formula & symmetry & functional & remark & K/G & v$_l$ [km s⁻¹] & shear-wave speed c$_s$ [km s⁻¹] & mean sound speed [km s⁻¹] & characteristic Debye temperature Θ [K] & amorphous limit of the lattice thermal conductivity [W/(m K)] & experimental value \\
\hline
HfZrMnCu & F$\bar{4}$3m & r2SCAN & metallic, and in good metals electrons carry most of the heat & 2.78 & 4.77 & 2.35 & 2.64 & 310 & 0.82 & - \\
barium metastannate (BaSnO$_3$) & Pnma & r2SCAN & - & 2.43 & 4.17 & 2.15 & 2.41 & 272 & 0.68 & BaSnO3 (Pm-3m): longitudinal speed of sound 6373 m/s (ceramic, 95% dense, ultrasonic pulse-echo), transverse speed of sound 3.82 km/s (polycrystal, 95% dense, 295 K, ultrasonic pulse-echo); BaSnO3 (cubic, Pm-3m): Debye temperature 497 K (single crystal, calorimetric, undoped, flux-grown, specific heat) \\
MgRuAl4 & Pmma & r2SCAN & metallic, and in good metals electrons carry most of the heat & 1.51 & 6.87 & 4.07 & 4.51 & 530 & 1.3 & - \\
UPS & P4/nmm & r2SCAN & metallic, and in good metals electrons carry most of the heat & 1.57 & 4.55 & 2.67 & 2.96 & 324 & 0.75 & Debye temperature 267 K (single crystal, calorimetric, low-temperature heat capacity) \\